Computed values

orthorhombic Ga<sub>2</sub>Sn<sub>2</sub>S<sub>5</sub> [Pna2<sub>1</sub>, #33] by PBE => calculated band gap 1.72 eV [measured: Ga2Sn2S5 (orthorhombic): band gap = 2.02 eV]
hexagonal CaPt<sub>3</sub>Sn<sub>2</sub> [P6/mmm, #191] by HSE06 => calculated band gap 0.00 eV
trigonal Mn<sub>9</sub>Cd<sub>3</sub>CN<sub>2</sub> [P-3m1, #164] by HSE06 => calculated band gap 0.00 eV
orthorhombic TlNbO<sub>4</sub> [P2<sub>1</sub>2<sub>1</sub>2, #18] by r2SCAN => calculated band gap 2.11 eV
tetragonal SrAgCuSiSe<sub>4</sub> [I-4, #82] by HSE06 => calculated band gap 1.47 eV
orthorhombic K<sub>2</sub>ZnSiO<sub>4</sub> [Pca2<sub>1</sub>, #29] by HSE06 => calculated band gap 5.40 eV
tetragonal NaInAs<sub>2</sub> [P-42<sub>1</sub>m, #113] by HSE06 => calculated band gap 0.91 eV
CdZnGe2As4 [I-4] by HSE06+D3 => calculated band gap 0.96 eV
orthorhombic copper germanate by r²SCAN0 => calculated band gap 5.33 eV [measured: band gap = 3.5 eV (orthorhombic chain germanate, optical absorption)]
triclinic C<sub>8</sub>H<sub>18</sub>Cl<sub>2</sub>N<sub>6</sub>O<sub>4</sub>Pt [P-1, #2] by HSE06 => calculated band gap 4.56 eV
tetragonal MgPdIn<sub>4</sub> [I4/mcm, #140] by r2SCAN => calculated band gap 0.00 eV
triclinic Pb<sub>7</sub>PtZr<sub>8</sub>O<sub>24</sub> [P1, #1] by B3LYP => calculated band gap 3.81 eV
monoclinic K<sub>2</sub>ErYTe<sub>4</sub> [P2/m, #10] by HSE06 (remark: 4f levels left out) => calculated band gap 1.95 eV
Na2BiAsTe4 [P2/m] by HSE06 => calculated band gap 1.15 eV
(100)-oriented tetragonal GdPt<sub>2</sub>Si<sub>2</sub> surface [P4/nmm, #129], film 4.2 angstroms in thickness by HSEsol => calculated band gap 0.00 eV
GaAlSb (Ga content 75.6%) [F-43m, #216], randomly substituted solid solution by HSE06 => calculated band gap 1.17 eV
Ba<sub>2</sub>LaNb<sub>0.5</sub>Bi<sub>0.5</sub>O<sub>6</sub> [C2/m, #12], randomly substituted solid solution by HSE06 => calculated band gap 3.88 eV
monoclinic Mg<sub>3</sub>Mn<sub>4</sub>S<sub>8</sub> [C2/m, #12] by HSE06 => calculated band gap 0.00 eV
trigonal Ba<sub>2</sub>La<sub>4</sub>Al<sub>3</sub>Ti<sub>2</sub>WO<sub>18</sub> [P-3, #147] by HSE06 => calculated band gap 0.99 eV
trigonal Zn<sub>2</sub>Cd<sub>4</sub>SeTe<sub>5</sub> [P3m1, #156], -1.5% (0001) biaxial strain by HSE06 => calculated band gap 1.36 eV
Fr2(NH3)H2 [Cm] by r2SCAN => calculated band gap 3.03 eV
rhombohedral TlCaSeCl [R3m, #160] by HSE06 => calculated band gap 3.12 eV
tetragonal BaLaO [P4/nmm, #129] by HSE06 => calculated band gap 0.00 eV
hexagonal SrCuAs [P6<sub>3</sub>/mmc, #194] by r2SCAN => calculated band gap 0.11 eV
rhombohedral Li<sub>2</sub>FePd<sub>3</sub>O<sub>8</sub> [R-3m, #166] by r2SCAN => calculated band gap 0.00 eV
K2YTlI6 [R3] by HSE06 => calculated band gap 3.91 eV
rock-salt titanium carbide by r2SCAN => calculated band gap 0.00 eV
(010)-oriented monoclinic ordered Mg<sub>0.5</sub>Cd<sub>0.25</sub>Zn<sub>0.25</sub>Se surface [Cm, #8], film 4.2 angstroms in thickness by HISS => calculated band gap 4.01 eV
tetragonal zinc antimonate [P4<sub>2</sub>/mnm, #136] by HSE06 => calculated band gap 2.85 eV [measured: optical gap = 3.38 eV (the weak onset of a forbidden direct transition, at an unstated temperature, from a Tauc plot, on a single crystal)]
hexagonal La<sub>3</sub>NiFeS<sub>7</sub> [P6<sub>3</sub>, #173] by HSE06 => calculated band gap 2.48 eV
Ni16CoFe6Si7O40 [Imm2] by HSE06 => calculated band gap 1.57 eV
chalcopyrite silver indium telluride, under 2 GPa pressure by r2SCAN => calculated band gap 0.65 eV [measured: AgInTe2 (I-42d) at ambient pressure: band gap = 0.96 eV]